{"compound": "Sc4Se3O4", "space_group": "No. 38", "method": "PBEsol0", "mean atomic volume [Å^3/atom]": 14.8}
{"compound": "Ga2CrSbO8", "space_group": "Cmmm", "method": "r²SCAN+U", "rms displacement u_rms of Sb along [100] at T = 298 K [angstrom]": 0.048, "root-mean-square displacement of antimony atoms along b at 298 K [angstrom]": 0.062, "root-mean-square displacement of antimony along the c axis at 298 K [angstrom]": 0.052, "rms displacement u_rms of O along [100] at T = 298 K [angstrom]": 0.070, "root-mean-square displacement of oxygen atoms along b at 298 K [angstrom]": 0.075, "root-mean-square displacement of oxygen along the c axis at 298 K [angstrom]": 0.062}
{"compound": "Gd2Pd2O5", "space_group": "No. 84", "system": "calculated at 600 K", "method": "r2SCAN meta-GGA", "lattice heat conductivity [W m⁻¹ K⁻¹]": 3.3, "phonon thermal conductivity of the isotopically pure crystal [W m⁻¹ K⁻¹]": 3.3, "κ_L at 100 nm grain size [W m⁻¹ K⁻¹]": 2.5, "thermal diffusivity α (lattice only) [mm²/s]": 1.1, "constant-volume heat capacity [MJ/(m³ K)]": 3.04, "heat-capacity-weighted anharmonic phonon linewidth as a percentage of frequency": 3.2}
{"compound": "La8CuGa7O24", "space_group": "No. 2", "method": "HSE06 hybrid DFT", "mean atomic volume [Å^3/atom]": 11.8}
{"compound": "AlH3", "space_group": "No. 167", "method": "GW (G0W0 from PBEsol)", "theoretical E_g [eV]": 4.36, "observed": "optical gap 3.72 eV (powder, UV-vis diffuse reflectance absorption edge)"}
{"compound": "HfCuAl2", "space_group": "No. 63", "method": "r2SCAN meta-GGA", "D(E_F) with spin-orbit interaction [per eV per atom]": 0.65, "atomisation energy per atom including spin-orbit effects [eV/atom]": 4.65}
{"compound": "Rb2Pa2UTe6", "space_group": "C2/m", "method": "HSE06 hybrid DFT", "theoretical E_g [eV]": 0.00}
{"compound": "C16H16Au2Cl4CuN10", "space_group": "C2/m", "method": "r²SCAN+rVV10", "modulus of the Cu atomic spin moment with SO coupling [μB]": 0.68}
{"compound": "CaInAlGe2", "space_group": "No. 156", "method": "rev-vdW-DF2", "theoretical E_g [eV]": 0.00}
{"compound": "AgSeS", "space_group": "No. 10", "method": "r2SCAN meta-GGA", "C44 [GPa]": 10.3, "C55 [GPa]": 17.1, "C66 [GPa]": 7.6, "C15 [GPa]": -16.0, "C25 [GPa]": -2.0, "C35 [GPa]": -4.7}
{"compound": "Y3RhPt2In3", "space_group": "No. 189", "method": "r2SCAN meta-GGA", "absolute value of the nuclear quadrupole coupling constant of indium [MHz]": 25.2, "highest zero-field quadrupole resonance frequency of the In nuclei [MHz]": 4.16}
{"compound": "MoPd2Ag", "space_group": "No. 123", "method": "r2SCAN meta-GGA", "theoretical E_g [eV]": 0.00}
{"compound": "a-ZrO2 with a crystalline HfTiN2 metal gate, with 4.5 interfacial O atoms per nm²", "method": "r²SCAN with HSE06 band edges", "remark": "a learned potential made the glass; doubtful", "p-type barrier height [eV]": 3.233}
{"compound": "3R-AgGaO2", "system": "oxygen self-interstitial", "method": "HSE06 hybrid DFT", "ZPL (e⁻ capture at q = +1) [eV]": 1.62, "lattice reorganization energy λ (e⁻ capture, initial q = +1) [eV]": 0.38, "PL band maximum ħω_max for radiative capture of a CBM electron in charge state +1 [eV]": 1.24, "emission bandwidth at 300 K for electron capture by a center of charge +1 [eV]": 0.38}
{"compound": "W3CoB3", "space_group": "Cmcm", "method": "r2SCAN meta-GGA", "modulus of rigidity (G) [GPa]": 222, "Young's modulus E [GPa]": 553}
{"compound": "TlBiTe2(10-14) deposited on SnF4(001)", "method": "r²SCAN+rVV10", "work of separation per unit area [J/m²]": 0.32, "closest atomic contact across the interface [angstrom]": 2.97, "interface dipole [eV]": -2.25}
{"compound": "YIr2(111) deposited on TiAl(001)", "method": "r²SCAN+rVV10", "work of separation per unit area [J/m²]": 4.25, "closest atomic contact across the interface [angstrom]": 2.39, "contact potential V_c [eV]": -1.14}
{"compound": "rock-salt TaC", "system": "+4.5% [110] uniaxial strain", "method": "DFT-LDA", "mean atomic volume [Å^3/atom]": 11.1, "observed": "unstrained TaC (Fm-3m): volume 11.04 Å³/atom (diffraction)"}
{"compound": "LaMg2NbN4", "space_group": "No. 31", "system": "hydrogen interstitial defect, under the most favorable growth conditions for the defect", "method": "r²SCAN with HSE06 band edges", "charge-state +1 formation energy (E_F at the VB maximum) [eV]": -0.89, "charge-state -1 formation energy (E_F at the VB maximum) [eV]": 3.89}
{"compound": "Pnma SnS(100) on R-3m Ba2PCl(0001)", "method": "r²SCAN+rVV10", "work of separation per unit area [J/m²]": 0.238, "closest atomic contact across the interface [angstrom]": 3.15, "interface dipole [eV]": -0.0378}
{"compound": "CaSiAs2", "space_group": "No. 122", "method": "r2SCAN meta-GGA", "dimensionless Fröhlich coupling strength for electrons": 1.19, "electron polaron binding energy [meV]": 22, "polaronic electron mass [mₑ]": 0.58, "α_h": 0.971, "polaronic binding energy of a hole [meV]": 19, "h⁺ polaron eff. mass [mₑ]": 0.41}
{"compound": "HgP", "space_group": "No. 166", "method": "r²SCAN+rVV10", "mean atomic volume [Å^3/atom]": 23.0}
{"compound": "interface between a-CaO and GaN", "method": "r²SCAN with hybrid band edges", "remark": "a learned potential made the glass; this method failed a lab check: barrier for electrons", "CBO (barrier for electrons) [eV]": 1.031, "observed": "the interface of GaN with CaO: conduction band offset 2.5 eV (CaO's edge is the higher, film, XPS)"}
{"compound": "Sr2Cu2Ga3", "space_group": "No. 12", "method": "r2SCAN meta-GGA", "density of states at the Fermi energy [per eV per atom]": 0.36}
{"compound": "Zr3PdPt2ZnIn2", "space_group": "Amm2", "method": "r2SCAN meta-GGA", "mean atoms-in-molecules (AIM) charge on Zr [e]": 1.70, "mean atoms-in-molecules (AIM) charge on Pd [e]": -1.18, "mean atoms-in-molecules (AIM) charge on Pt [e]": -1.95, "mean atoms-in-molecules (AIM) charge on Zn [e]": -0.06, "mean atoms-in-molecules (AIM) charge on In [e]": 0.02}
{"compound": "TiNb2Al9", "space_group": "No. 69", "method": "HSE06 hybrid DFT", "electronic DOS in a window of about ±0.4 eV centered on the Fermi energy [states/eV per atom]": 0.233}
{"compound": "(001) Zr3Ga5 surface", "space_group": "No. 63", "method": "r2SCAN meta-GGA", "surface energy γ [J/m²]": 1.71}
{"compound": "Sc2AsS", "space_group": "No. 194", "method": "r2SCAN meta-GGA", "mean atoms-in-molecules (AIM) charge on Sc [e]": 1.65, "mean atoms-in-molecules (AIM) charge on As [e]": -1.81, "mean atoms-in-molecules (AIM) charge on S [e]": -1.49}
{"compound": "Ba6Ga5N", "space_group": "R-3c", "method": "r2SCAN meta-GGA", "formation energy from the elements [eV/atom]": -0.57}
{"compound": "Li6NClF2", "space_group": "No. 12", "method": "r2SCAN meta-GGA", "energy above the convex hull [meV/atom]": 78, "cohesive energy per atom [eV/atom]": 3.52, "crystal density [g/cm³]": 1.68}
{"compound": "half-Heusler TiNiGe", "space_group": "No. 216", "method": "DFT (PBEsol)", "formation energy from the elements [eV/atom]": -0.74}
{"compound": "InSbSe2", "space_group": "R-3m", "system": "holes", "method": "HSE06 + spin-orbit coupling", "maximum power factor per unit relaxation time (PF/τ) at 300 K [×10¹⁰ W/(m K² s)]": 28, "maximum power factor per unit relaxation time (PF/τ) at 600 K [×10¹⁰ W/(m K² s)]": 90, "maximum power factor per unit relaxation time (PF/τ) at 900 K [×10¹⁰ W/(m K² s)]": 150}